With r²SCAN, we obtain for cristobalite-type BAsO₄ a 300 K volume of 11.57 Å^3/atom, a crystal density (300 K) of 3.58 g/cm^3, a bulk modulus without zero-point or thermal effects of 56 GPa, a B(0 K) of 54 GPa, a B(300 K) of 54 GPa and a heat capacity at constant pressure (T = 300 K) of 87.6 J/(mol K). Experiment gives it a volume of 11.26 Å³/atom (diffraction), a density of 3.64 g/cm³ (tetragonal, 298 K) and a bulk modulus of 49 GPa (powder, high-pressure X-ray diffraction). Calculations on Mg3V2O8 (R-3m) with r²SCAN yield a constant-volume heat capacity (Cv, 50 K) of 17 J/(mol K), a constant-volume heat capacity (Cv, 100 K) of 75 J/(mol K), a constant-volume heat capacity (Cv, 200 K) of 176 J/(mol K), a constant-volume heat capacity (Cv, 298 K) of 231 J/(mol K), a constant-volume heat capacity (Cv, 600 K) of 292 J/(mol K) and a constant-volume heat capacity (Cv, 1000 K) of 312 J/(mol K). Calculations on ScMoO4 (C2/m) with r2SCAN, harmonic, at constant volume yield a r2SCAN harmonic phonon heat capacity at 298 K of 111.6 J/(mol K). Calculations on Ca₂La₃Mg₃ (Immm, no. 71) with r²SCAN yield a ΔE_hull of 48 meV/atom, a cohesive energy of 2.68 eV per atom, a density of states at the Fermi energy of 0.98 per eV per atom, a γ_band of 18.48 mJ/(mol K²) and a crystal density of 3.46 g/cm^3. With PBEsol + SOC, we obtain for LaRhSn (P6̄2m, no. 189) a superconducting energy gap of 0.54 meV, a relative spread of SC gap values of 39 %, a London length λL of 99 nm, a superconducting coherence length of 57 nm, a renormalized Sommerfeld coefficient γ0(1 + λep) of 11 mJ/(K² mol of formula units) and a Fermi-level density of states g(EF) summed over spin of 0.91 per eV per atom. As measured, it has a Sommerfeld coefficient of 11.16 mJ/(mol K²) (from the heat capacity, on a single crystal). With first-order quasi-harmonic phonons in HSE06 (with r2SCAN's k-mesh correction), we obtain for Zn₂SiO₄ (I4̄2d, no. 122) an average linear thermal expansion coefficient at 300 K (HSE06) of 2.6 ×10⁻⁶ K⁻¹, a HSE06 average coefficient of linear thermal expansion between 300 and 1000 K of 4.0 ×10⁻⁶ K⁻¹, a HSE06-calculated mean Grüneisen constant at 300 K of 0.44, a HSE06 thermal pressure coefficient at 300 K of 1.13 MPa/K, a Reuss bulk modulus BR at 300 K (HSE06) of 143.5 GPa and an isobaric molar heat capacity at 300 K using the HSE06 hybrid functional of 123.2 J/(mol K). Measurements on Zn2SiO4 (R-3) find a linear thermal expansion coefficient of 3.2 10⁻⁶/K (ceramic, 293 to 1273 K). Measurements on Zn2SiO4 (willemite, R-3) find a Grüneisen parameter of 0.52 (high-temperature limit, thermal expansion) and a heat capacity of 123.3 J/(mol K) (298 K). With r²SCAN, we obtain for K₂AlF₅·H₂O (Cmcm, no. 63) a constant-volume heat capacity (Cv, 50 K) of 51 J/(mol K), a constant-volume heat capacity (Cv, 100 K) of 106 J/(mol K), a constant-volume heat capacity (Cv, 200 K) of 169 J/(mol K), a constant-volume heat capacity (Cv, 298 K) of 202 J/(mol K), a constant-volume heat capacity (Cv, 600 K) of 238 J/(mol K) and a constant-volume heat capacity (Cv, 1000 K) of 252 J/(mol K). With PBEsol+DMFT, we obtain for ZrRhPdAg (Pmmm) an electronic heat capacity coefficient of 1.804 mJ/(mol K²). Calculations on Rh6IrZn (P4/mmm) with r²SCAN yield a ΔE_hull of 19 meV/atom, a cohesive energy of 5.26 eV per atom, a density of states at the Fermi energy of 0.84 per eV per atom, a γ_band of 15.92 mJ/(mol K²), a crystal density of 13.21 g/cm^3 and a formation energy E_f calculated with spin–orbit coupling (SOC) of -0.105 eV per atom. With PBEsol+DMFT, we obtain for a (101̄0)-oriented surface of Ni3Sn-type Ni₃In (4.6 Å film) an electronic heat capacity coefficient of 37.836 mJ/(mol K²). Calculations on SrCaIr2Fe2Si4 (C222) with PBEsol+DMFT yield an electronic heat capacity coefficient of 22.29 mJ/(mol K²). Calculations on Ta₂CrMn₃ (R3̄m, no. 166) with PBEsol+DMFT yield an electronic heat capacity coefficient of 45.960 mJ/(mol K²).